First-principles data

PET-OMAD-S (machine-learned potential) predicts that otavite (cadmium carbonate) [R-3c] has an elastic stiffness c44 of 35.91 GPa, a Poisson's ratio ν_H in the Hill approximation of 0.341, a longitudinal wave speed c_L in a polycrystal of 5.431 km s⁻¹, a v_t (polycrystal) of 2.667 km s⁻¹ and an elastic-constant Debye temperature T_D of 395.8 K.
r2SCAN meta-GGA predicts that Cs2Cr3ThO12 [R32] has a formation energy of -2.32 eV/atom.
r2SCAN meta-GGA predicts that Ta2GaC MAX phase has a D_calc of 13.00 g/cm^3, a ΔE vs. competing phases of -16 meV/atom, a cohesive energy E_c of 7.17 eV/atom and a density of states at the Fermi level of 0.38 per eV per atom. When it is measured, the density is 13.01 g/cm³ (X-ray diffraction).
DFT-LDA gives antifluorite potassium selenide a mean atomic volume of 34.5 Å³ per atom. Measurements on it find a volume of 37.69 Å³/atom (diffraction).
DFT (PBEsol) predicts that TiMo3 [Cmmm] (remark: without LO-TO splitting) has a maximum zone-center phonon frequency (no LO-TO splitting) of 259 cm^-1.
PBEsol predicts that BN: monolayer hexagonal BN with 2 C and 2 O added, structure 8c1e93 has an energy relative to the starting structure of 3.76 eV.
DFT (PBEsol) gives L12 Ni3Sn a unit-cell parameter a of 3.678 Å, a D_calc of 9.837 g/cm^3 and an average nearest-neighbor distance ⟨d_NN⟩ of 2.601 Å. Measurements on it find a = 3.734 Å (single crystal, single-crystal X-ray diffraction).
r2SCAN+rVV10 predicts that RbPdCN [P4mm] has a D_calc of 3.79 g/cm^3, a ΔE vs. competing phases of 160 meV/atom and a cohesive energy E_c of 4.66 eV/atom.
r2SCAN+rVV10 predicts that CsMn2Be2As3 [R-3m] has a D_calc of 4.78 g/cm^3, a ΔE vs. competing phases of 87 meV/atom and a cohesive energy E_c of 3.47 eV/atom.
SevenNet-0 (machine-learned potential) gives wurtzite gallium nitride ((0001) biaxial strain, ε = -3%) a mean atomic volume of 11.3 Å³ per atom. In the lab, unstrained GaN (P63mc) shows a volume of 11.52 Å³/atom (diffraction).
DFT (PBEsol) predicts that YNi2P2 [I4/mmm] (remark: without LO-TO splitting) has a maximum zone-center phonon frequency (no LO-TO splitting) of 406 cm^-1.
r2SCAN meta-GGA predicts that YAB (YAB) [R32] has a D_calc of 3.75 g/cm^3, a ΔE vs. competing phases of -21 meV/atom and a cohesive energy E_c of 6.75 eV/atom. When YAl3(BO3)4 (R32) is measured, the density is 3.7 g/cm³.
r2SCAN meta-GGA gives Ta3WC3 [R3m] a magnetic moment of 0.00 μB per atom.
DFT (PBEsol) predicts that B2 LuAu has a bulk modulus K of 107 GPa.
r2SCAN meta-GGA predicts that Zr6PtSb2 [P-62m] has a spectral bandwidth of optical hyperbolicity of 0.00 eV, a C*_ab of 6, a color coordinate L* of 79, a red–green coordinate a* of -2, a b* value of 6 and a plasma energy (minimum over polarisation directions) of 1.82 eV.
r2SCAN meta-GGA predicts that GdAuAs2 [Cmce] has a mean atomic volume of 20.8 Å³ per atom.